Formula  Space group  System  measured  Method  Remark  Result
Tl$_3$NiCl$_6$  P2$_1$/c  -  -  r2SCAN+U+rVV10  -  DOS at the Fermi level 0.13 per eV per atom
ZnGaAlO$_4$  Imma  at 600 K  -  r2SCAN  -  intragrain lattice thermal conductivity along a for a grain size of 100 nm 7.2 W m-1 K-1; phonon thermal conductivity in the b direction inside one 100 nm grain 6.5 W m-1 K-1; c-axis κ$_{ph}$ within one 100 nm crystallite 5.9 W m-1 K-1
C8H6Se2  P21/c  on the lattice of C8H6S2  -  r2SCAN+D3(BJ)  -  softest optical mode frequency at q = 0 (negative if unstable) 40.07 cm-1
Lu$_3$Sc$_3$Al$_2$N  Fmm2  -  -  HISS  -  atomic volume 21.0 Å^3/atom
Ba$_3$CaSn$_2$O$_6$  P-3m1  -  -  HSE06  -  theoretical E$_g$ (direct) 2.88 eV; theoretical E$_g$ (with SOC) 2.57 eV; theoretical lowest direct energy gap with spin–orbit effects 2.85 eV
C$_6$H$_2$Cl$_3$OTl  C2/c  (10-1) surface plane, top layer H, then Cl, from the bulk band edges  -  HSE06  -  conduction band minimum below the vacuum level 2.18 eV
Sc$_3$InN$_2$  P6$_3$/mmc  -  -  r2SCAN  -  compressive thermal stress along a per unit temperature rise in a fixed cell at 300 K 3.4 MPa/K; temperature derivative of thermal pressure in the b direction at 300 K 3.4 MPa/K; thermal pressure coefficient along the c axis at 300 K 2.8 MPa/K
MgMnAl  Pmmm  -  -  N12  -  atomic volume 17.3 Å^3/atom
Zr3Al3C  Fd-3m  -  -  r2SCAN  -  optical reflectivity R at 450 nm 48 %; optical reflectivity R at 550 nm 46 %; optical reflectivity R at 633 nm 45 %; optical reflectivity R at 650 nm 44 %
Ba$_3$SiO$_5$ (tribarium silicate)  P-43m  -  -  r2SCAN  signs depend on the cell's orientation  piezoelectric constant e$_{14}$ 0.73 C/m2
CsSmCdSe$_3$  Cmcm  -  volume = 31.66 Å³/atom (153 K, diffraction)  r2SCAN+rVV10  -  atomic volume 31.8 Å^3/atom
V$_4$Ru$_5$Pd  P4/mmm  -  -  r2SCAN  -  wavelength of the reflectance dip 560 nm; reflectivity at the bottom of the spectral dip 63 %
NaCa$_6$Mn$_7$Te$_{14}$  P-3  -  -  r2SCAN  -  atomic volume 28.4 Å^3/atom
Ni$_4$Rh$_3$  I4/mmm  -  -  r2SCAN  -  avg. Im ε$_{inter}$ for λ from 800 to 2500 nm 62
USn  R-3m  +2.4% uniaxial strain along [0001]  -  MACE-MPA-0 (machine-learned potential)  -  atomic volume 24.2 Å^3/atom
Y$_2$ScIn$_3$Te$_6$  C2/m  -  -  r2SCAN + spin-orbit coupling  The undoped crystal's own electrons and holes change the coefficient by 10 μV/K or more up to 10¹⁹ per cm³ at 300 K, up to 10¹⁹ at 600 K and up to 10²⁰ at 900 K, and the second set's often at heavier doping and lower temperature too. Those values, of which some even have their sign reversed, hang on the overlap, and on giving electrons and holes the same relaxation time. r2SCAN can close a real gap. HSE06 gives these bands no gap  Seebeck coefficient along the most conductive principal axis at 300 K without doping -1 μV/K; Seebeck coefficient along the most conductive principal axis at 600 K without doping 51 μV/K; Seebeck coefficient along the most conductive principal axis at 900 K without doping 70 μV/K; intrinsic Seebeck coefficient along the second most conductive axis at 300 K -40 μV/K; intrinsic Seebeck coefficient along the second most conductive axis at 600 K -49 μV/K; intrinsic Seebeck coefficient along the second most conductive axis at 900 K -36 μV/K